Simulation summary

Formula; Symmetry; Case; Functional; Volume [Å3/atom]; measured
CsRbAg2Br6; No. 123; P4/mmm order with 33% unlike pairs; DFT-PBEsol; 30.1; -
MgSn5; No. 12; -; DFT (r2SCAN); 26.0; -
Ba3B2N4; No. 19; -; DFT (r2SCAN); 19.4; volume = 19.25 Å³/atom (diffraction)
Ba2NbMoN5; No. 36; -; DFT (r2SCAN); 16.8; -